{"formula": "CdCN2", "sg": "R-3m", "xc": "r2SCAN meta-GGA", "mean lattice thermal conductivity at 300 K [W/(m K)]": 7.351, "lattice thermal conductivity across the c axis at 300 K [W/(m K)]": 6.415, "mean lattice thermal conductivity at 300 K with a single isotope of each element [W/(m K)]": 7.418}
{"formula": "15R-zinc sulfide", "xc": "DFT (PBEsol)", "remark": "doubtful: a label or description may not fit the structure that was computed", "mean lattice thermal conductivity at 300 K [W/(m K)]": 35.73, "lattice thermal conductivity across the c axis at 300 K [W/(m K)]": 36.32, "lattice thermal conductivity along the c axis at 300 K [W/(m K)]": 34.56, "mean lattice thermal conductivity at 300 K with a single isotope of each element [W/(m K)]": 40.54, "measured": "ZnS (F-43m): thermal conductivity 27 W/(m K) (300 K); ZnS (wurtzite, P63mc): thermal conductivity 27 W/(m K) (in the basal plane); ZnS (zincblende, F-43m): thermal conductivity 0.264 W/(cm K) (273 K)"}
{"formula": "ordered Al₀.₅In₀.₅Sb", "sg": "P4̄m2", "xc": "PET-MAD-S 1.6+D3(BJ) (machine-learned potential)", "mean lattice thermal conductivity at 300 K [W/(m K)]": 13.18, "lattice thermal conductivity across the c axis at 300 K [W/(m K)]": 13.79, "lattice thermal conductivity along the c axis at 300 K [W/(m K)]": 11.96, "mean lattice thermal conductivity at 300 K with a single isotope of each element [W/(m K)]": 13.25}
{"formula": "zinc-blende InSb", "sg": "F-43m", "xc": "PET-MAD-S 1.6 (machine-learned potential)", "mean lattice thermal conductivity at 300 K [W/(m K)]": 16.35, "mean lattice thermal conductivity at 300 K with a single isotope of each element [W/(m K)]": 16.45, "measured": "thermal conductivity 16 W/(m K) (sphalerite, 300 K)"}